Simulation summary

Crystal, Symmetry, System, expt., Method, Remark, Static dielectric constant κ
As1 N1 O1 Th2, "P3m1, #156", -, -, r2SCAN, -, 25.0
Mo1 Se16 W7, "P-6m2, #187", -, -, r²SCAN and r²SCAN+rVV10, -, 12.0
B2 Ba2 O6 Zn1, "R-3m, #166", -, -, r2SCAN, -, 13.1
2H-CuAlO2, P63/mmc, -3.6% biaxial strain in the (11-20) plane, "unstrained CuAlO2 (R-3m): static permittivity 5.5 (single crystal, along c, polarized infrared reflectance)", r2SCAN, -, 8.9
Ba2 Cu1 F6, "Cmce, #64", -, -, r²SCAN and HSE06, -, 10.9
Hf1 S6 Ti1, "Pm, #6", -, -, r²SCAN and r²SCAN+rVV10, -, 11.7
tetragonal LaSeF, -, -, -, PBEsol, doubtful, 17.9
cation-ordered orthorhombic ZnTiN2, -, -, -, r²SCANh, -, 14.2
Al2 In1 N4 Y1, "P3m1, #156", "+3% equibiaxial strain in (0001), other strain components zero", -, PBEsol, doubtful, 13.1
Mo2 O9 Zn3, "P2_1/m, #11", -, -, r2SCAN, -, 8.9
Y4C3, I-43d, -, -, r2SCAN, -, 81.6
As2 O6 S1, "C2/c, #15", -, -, PBEsol, -, 10.7
olivine Mn2GeS4, -, -, -, r²SCAN and HSE06, -, 12.3
Ba2 O5 Rb1 Ta1, "Immm, #71", -, -, PBEsol, doubtful: two programs disagree under PBEsol, 31.7
Bi2 Mg1 Mn1 O6, "R3, #146", -, -, r²SCAN+U and HSE06, -, 39.9
Bi1 Ga1 Te1, "Pm, #6", -, -, r²SCAN and r²SCAN+rVV10, -, 11.8
Mg3V2O8, Cmce, -, "static permittivity 9.4 (ceramic, microwave frequency)", r2SCAN, -, 9.0
As4 Ge1 Sn1 Zn2, "I-4, #82", -, -, r2SCAN, -, 15.7
huntite-type ErAl3(BO3)4, -, -, -, r2SCAN, -, 10.0
Cd1 Na1 O4 V1, "Cmcm, #63", -, -, r2SCAN, -, 14.1
Li2Cr2O7, C2/c, -, -, r2SCAN, -, 6.8
scheelite-type SrMoO4, -, -, "static permittivity 9.49 (ceramic, microwave frequency)", PBEsol, -, 10.0
Rb1 Se3 Si1 Tl1, "P1, #1", -, -, r2SCAN, -, 11.3
rock-salt MgS, Fm-3m, -, static permittivity 11 (rock salt), r2SCAN, -, 14.5